## inverse trirutile Cr2WO6 (P42/mnm), (100) surface, ending in 3 O over Cr2W
r²SCAN+U results
surface energy: 1.55 J/m2

## Cu1 Ir2 Mg3 (Cmmm)
DFT-r2SCAN results
states at Fermi level with spin-orbit coupling: 0.24 per eV per atom
cohesive energy with spin-orbit coupling: 3.90 eV/atom

## Mg2 Mn1 O4 (Cmmm)
r²SCAN+U results
electron mass (along c): 1.0 m_e
electron mass (along a): 2.1 m_e
electron mass (along b): 11 m_e

## Cr1 O4 Zn1 (Cmcm)
DFT-HSE06 results
calculated band gap: 3.38 eV

## monoclinic BiVO4(010) with a Bi2Se3(0001) overlayer
r²SCAN+rVV10 with HSE06 band edges results
valence offset (film less substrate): 1.62 eV
conduction offset (film less substrate): -1.30 eV

## Br7 Mn1 Rb3 (P4/mbm)
r²SCAN+U+rVV10 results
other spins edge below the valence band top: 0.06 eV
other spins edge above the conduction band bottom: 2.37 eV

## Fe4CoSiB2 (I4/mcm)
DFT-r2SCAN results
site moments (Fe): 2.27 μB
site moments (Co): 1.50 μB
site moments (Si): -0.10 μB
site moments (B): -0.10 μB

## 3R-MoS2
rev-vdW-DF2 results
volume: 17.8 Å³/atom
experiment: volume = 17.68 Å³/atom (diffraction)

## Cs2 Ge1 Te3 (C2/m)
r²SCAN+rVV10 results
energy above hull: 14 meV/atom
cohesive energy: 2.99 eV/atom
density: 4.54 g/cm³
formation energy with spin-orbit coupling: -0.802 eV/atom

## Nb1 Ru2 Zr1 (P4/mmm)
DFT-HSE06 results
density of states within about 0.4 eV of the Fermi level: 0.621 states/eV per atom

## Br6 Ce1 Pb1 (R-3)
r²SCAN+rVV10 results
quadrupole coupling size (Br): 106 MHz
highest NQR line (Br): 55.5 MHz

## Mg1 Mn2 Te4 (Fd-3m), at 300 K
r²SCAN+rVV10 results
remark: metallic, and in good metals electrons carry most of the heat; the lattice part leaves out scattering by electrons, so may be too high
lattice thermal conductivity: 2.8 W/(m K)
isotopically pure lattice thermal conductivity: 2.8 W/(m K)
lattice thermal conductivity in 100 nm grains: 1.8 W/(m K)
lattice thermal diffusivity: 2.0 mm²/s
isochoric heat capacity: 1.39 MJ/(m³ K)
heat capacity weighted anharmonic linewidth percent of frequency: 1.9

## Ag3 Ga2 La1 O6 (C2/m), +1% uniaxial strain along [100]
r²SCANh+SOC results
calculated band gap: 2.11 eV

## Au1 Cs5 O2 Te1 (P4/mmm)
DFT (LDA) results
remark: doubtful
mean electronic relative permittivity: 4.021
long-wavelength refractive index (mean over directions): 2.005

## K4Ge(P2S6)2 (C2/c)
DFT-HSE06 results
calculated least direct gap: 3.22 eV
calculated band gap with spin-orbit coupling: 3.16 eV
experiment: K4Ge(P2S6)2 (monoclinic): band gap = 3.0 eV (single crystal)

## (010) Au1 In2 Na1 surface (Cmcm), outermost layer Na, subsurface 2 In
DFT-r2SCAN results
work function: 3.18 eV

## Se5 Sr1 Y4 (R-3m)
r²SCAN+rVV10 results
elastic constant (C11): 122 GPa
elastic constant (C12): 45.2 GPa
elastic constant (C13): 59.2 GPa
elastic constant (C33): 113 GPa
elastic constant (C44): 62.7 GPa
elastic constant (C14): 31.6 GPa

## Mg2ZnO3 (Cmc21), at 300 K
DFT-r2SCAN results
frequency below which heat is carried in 100 nm grains (50%): 120 cm-1
frequency below which heat is carried in 100 nm grains (90%): 281 cm-1

## Mg4 Se3 Te1 (R3m), hydrogen interstitial defect
DD-RSH-CAM results
transition level above valence band (+1/-1): 1.46 eV
transition level below conduction band (+1/-1): 1.77 eV

## Ni5 O6 (C2/m), at 300 K
r²SCAN+U results
cubic forces at classical thermal displacements percent of harmonic: 16
four phonon percent of heat carrying phonons scattering: 4
tunnelling percent of conductivity: 3

## N1 Si3 Ti5 (P6_3/mcm)
DFT-r2SCAN results
resistivity times mean free path along worst axis: 27.6 ×10⁻¹⁶ Ω m²

## Am1 B4 Cr3 O12 (C2)
DFT-HSE06 results
sizes of the largest moments within atomic spheres (Am): 5.49 μB
sizes of the largest moments within atomic spheres (Cr): 2.45 μB

## ZrMnAs2 (P4/nmm)
r²SCAN + SOC results
orbital moments (spins along c, Zr): -0.001 μB

## P63/mmc NiAs(10-10) on Pmc21 AlGaN2(100) [wurtzite (11-20)]
r²SCAN+rVV10 results
shortest distance across: 1.92 Å
interface dipole: 1.00 eV

## Cr1 Mo1 Na2 O4 (P2/m)
r²SCAN+U results
hole mass (along b): 1.3 m_e
hole mass (at 10° from [101]): 41 m_e

## In1 Mg2 Pd1 (P4/mmm)
r²SCAN-L results
density of states within about 0.4 eV of the Fermi level: 0.339 states/eV per atom

## C6H8N4O6S2 (C2/c)
r²SCAN+rVV10 results
mean electron effective mass: 8.50 m_e

## Co2 F8 Mg1 Sr1 (P2/m)
r²SCAN+U results
formation energy: -3.13 eV/atom

## Al2 Mn1 (Immm)
DFT-r2SCAN results
formation energy: -0.22 eV/atom

## Al1 Sr2 Te4 (P2_1/m)
r²SCAN+rVV10 results
volume: 33.3 Å³/atom

## C2 Hf8 N3 (C2/m), neutral nitrogen-site vacancy (site 1 of 2), 26-atom cell
DFT-r2SCAN results
density of states within about 0.4 eV of the Fermi level: 0.463 states/eV per atom

## In1 La1 Pd1 Pt1 (P-3m1)
DFT-r2SCAN results
interband ε2 (3 eV): 10
interband ε2 (5 eV): 8.0